{"formula": "CoF2", "sg": "P42/mnm", "xc": "PBEsol", "remark": "doubtful", "c [angstrom]": 3.167, "measured": "a = 4.7, c = 3.18 Å (rutile)"}
{"formula": "LaPt4Au", "sg": "Cmmm", "case": "element: La", "xc": "PET-MAD, harmonic (on a structure that the potential relaxed and DFT didn't)", "MLIP-predicted lowest ω_opt(Γ) (< 0 if imaginary) [cm-1]": 38, "highest zone-centre mode wavenumber from an ML force field neglecting LO/TO splitting [cm-1]": 207, "minimum phonon frequency over cell-doubling q-points with a machine-learned interatomic potential (negative values denote imaginary frequencies) [cm-1]": 18, "wavenumber of the largest imaginary mode from a machine-learned force field (written as negative, 0 if absent) [cm-1]": 0, "MLIP maximum phonon frequency [cm-1]": 225, "average vibrational frequency calculated with a machine-learned force field [cm-1]": 102}
{"formula": "HfZrN2", "sg": "R-3m", "xc": "r2SCAN", "D_calc [g/cm³]": 10.44, "atomization energy per atom [eV/atom]": 7.33, "N(EF) [per eV per atom]": 0.31}
{"formula": "rocksalt hafnium(III) nitride", "case": "ε_[001] = +3%, uniaxial", "xc": "optB86b-vdW", "density of states within about 0.2 eV of the Fermi energy [states/eV per atom]": 0.315, "mean magnitude of the group velocity on the Fermi surface [10⁵ m/s]": 10.42, "polarization-averaged intraband plasma energy [eV]": 9.066, "in-plane Drude plasma frequency [eV]": 9.185, "c-axis Drude plasma frequency [eV]": 8.824, "ρ0λ averaged over transport directions [10⁻¹⁶ Ω m²]": 6.677, "measured": "HfN (Fm-3m): plasma energy 8.01 eV (film, 295 K, Drude-Lorentz fit to published optical spectra), plasma energy 7.3 eV (film, 295 K, Drude-Lorentz fit to published optical spectra), plasma energy 8.09 eV (film, 295 K, Drude-Lorentz fit to published optical spectra)"}
{"formula": "AlBNAs", "sg": "R3m", "case": "ε_[0001] = -3%, uniaxial", "xc": "PBEsol on HSE06 bands + SOC", "remark": "doubtful", "directionally averaged hole mobility at 300 K [cm² V⁻¹ s⁻¹]": 264.3, "μp (∥ stress, 300 K) [cm² V⁻¹ s⁻¹]": 40.46, "mean hole mobility transverse to the applied stress at 300 K [cm² V⁻¹ s⁻¹]": 376.3}
{"formula": "half-Heusler lithium zinc phosphide", "case": "ε_[001] = -1.5%, uniaxial", "xc": "r2SCAN+D3(BJ)", "volume per atom [Å3/atom]": 14.9, "measured": "unstrained LiZnP (F-43m): volume 16.08 Å³/atom (diffraction)"}
{"formula": "2H-metallic silver", "xc": "PBEsol", "lowest zone-centre optic mode frequency (negative when imaginary) [cm-1]": 73.00, "phonon-induced electrical resistivity parallel to the basal plane at 300 K [uOhm cm]": 2.055, "phonon-induced electrical resistivity in the c direction at 300 K [uOhm cm]": 1.915, "dimensionless electron–phonon coupling λel-ph": 0.146, "electron MFP at 300 K [nm]": 43.65, "measured": "Ag (Fm-3m): resistivity 1.59 μΩ cm (DC), resistivity 1.63 μΩ cm (293 K), electron–phonon coupling constant 0.11 (tunnelling)"}
{"formula": "Cs4(N3)3Br", "sg": "Im-3", "xc": "HSE06", "calculated electronic band gap [eV]": 5.03}
{"formula": "ordered ZrI1.5Br1.5", "sg": "P-62m", "xc": "r2SCAN+D4", "formation energy per atom [eV/atom]": -1.36}
{"formula": "Ta3Si", "sg": "Pm-3n", "case": "on the lattice of V3Si", "xc": "PET-OMAD-S (machine-learned potential)", "lowest zone-centre optic mode frequency (negative when imaginary) [cm-1]": 148.7}
{"formula": "LiBiSeBr2", "sg": "Cmcm", "xc": "r2SCAN+D4", "volume per atom [Å3/atom]": 25.7}
{"formula": "rubidium auride (RbAu)", "sg": "Pm-3m", "xc": "r2SCAN", "volume per atom [Å3/atom]": 34.4, "measured": "volume 34.41 Å³/atom (293 K, diffraction)"}
{"formula": "CaSn", "sg": "Cmcm", "xc": "r2SCAN", "remark": "doubtful", "mean magnitude of the group velocity on the Fermi surface [10⁵ m/s]": 4.006}
{"formula": "HgAsO3", "sg": "R3", "xc": "r2SCAN", "volume per atom [Å3/atom]": 16.4}
{"formula": "MoGaGe", "sg": "Fdd2", "xc": "r2SCAN", "formation energy per atom [eV/atom]": -0.13}
{"formula": "anatase titanium(IV) oxide", "xc": "the Wannier-Mott model (on r2SCAN's masses and permittivity)", "Wannier–Mott exciton Rydberg energy Ry* [eV]": 0.157, "a_exc (Wannier-Mott) [angstrom]": 7.6}
{"formula": "CrRhPt2", "sg": "P4/mmm", "xc": "PBE", "D_calc [g/cm³]": 15.60, "signed distance to the hull of all other phases (positive above) [meV atom⁻¹]": -15, "atomization energy per atom [eV/atom]": 5.45, "N(EF) [per eV per atom]": 1.22}
{"formula": "Rb2ZnGeO4", "sg": "Pc", "xc": "r2SCAN", "volume per atom [Å3/atom]": 16.5}
{"formula": "ordered Ge0.25Si0.75", "sg": "P-4m2", "xc": "GW (G0W0@LDA)", "calculated electronic band gap [eV]": 0.78}
{"formula": "WSSe", "sg": "R3m", "case": "sheet, 1 layer thick", "xc": "PBEsol+D3(BJ)-ATM", "cleavage energy Ecl [J/m^2]": 0.78}
{"formula": "hcp Ca", "sg": "P63/mmc", "case": "started as hcp", "xc": "MACE-MPA-0 (machine-learned potential)", "E − E_fcc [meV atom⁻¹]": 0.44}
{"formula": "lutetium oxide chloride (LuOCl)", "sg": "P4/nmm", "xc": "r2SCAN, of the electrons alone, at long wavelengths", "birefringence magnitude": 0.065, "n": 2.031}
{"formula": "monoclinic indium(II) selenide", "sg": "C2/m", "xc": "DD-r2SCANH with spin-orbit coupling", "calculated electronic band gap [eV]": 1.70, "measured": "InSe (hexagonal): band gap 1.32 eV (30 K)"}
{"formula": "Ni2In-type MnCoGe", "xc": "PBE", "D_calc [g/cm³]": 8.31, "signed distance to the hull of all other phases (positive above) [meV atom⁻¹]": 32, "atomization energy per atom [eV/atom]": 4.38, "N(EF) [per eV per atom]": 0.77}
{"formula": "A15 Zr3Hg", "xc": "r2SCAN", "shear modulus G [GPa]": 63, "Young's modulus [GPa]": 160}
{"formula": "cubic strontium titanium trioxide", "sg": "Pm-3m", "xc": "PBEsol", "average high-frequency dielectric constant": 6.358, "n_avg (long-wavelength limit, mean over directions)": 2.521, "Δn (ne − no)": 0.000, "measured": "electronic permittivity 6.1 (from refractive index squared), refractive index 2.41 (cubic, mean index); SrTiO3 (phase not stated): size of the birefringence 0.001 (single crystal, 99% 18O-substituted, ferroelectric, approximate low-temperature maximum, zero field, rotating analyzer)"}
{"formula": "fluorite-type mercury difluoride", "xc": "PBEsol", "Poisson's ratio (Voigt–Reuss–Hill average)": 0.425, "vL (polycrystal) [km s⁻¹]": 3.656, "transverse elastic wave velocity in the polycrystal [km s⁻¹]": 1.320, "elastic Debye temperature θD [K]": 184.2}
{"formula": "Li5Mn2O2F5", "sg": "I4/mmm", "xc": "r2SCAN+U", "calculated minimum direct band gap [eV]": 3.34}
{"formula": "LiAl(CN2)2", "sg": "C2/m", "xc": "r2SCAN+rVV10", "total magnetic moment per atom [μB per atom]": 0.00}
{"formula": "CaAl2Si2-type BaCd2As2", "xc": "PBEsol", "modulus of rigidity (Hill average) [GPa]": 28.34, "Young's modulus (Voigt–Reuss–Hill average) [GPa]": 71.86, "stiffness matrix element C11 [GPa]": 99.14, "stiffness matrix element C12 [GPa]": 31.06, "stiffness matrix element C13 [GPa]": 29.88}
{"formula": "elemental gallium (Ga)", "sg": "Cmce", "xc": "optB88-vdW", "lowest zone-centre optic mode frequency (negative when imaginary) [cm-1]": 44.59}
{"formula": "Fe4RuRh3", "sg": "Im-3m", "xc": "r2SCAN", "largest atomic magnetic moment [μ_B]": 3.45, "Js [T]": 1.98, "modulus of the electron spin polarization P(EF) [%]": 53, "energy change from FM to the most stable non-FM ordering [meV per magnetic atom]": 47.2}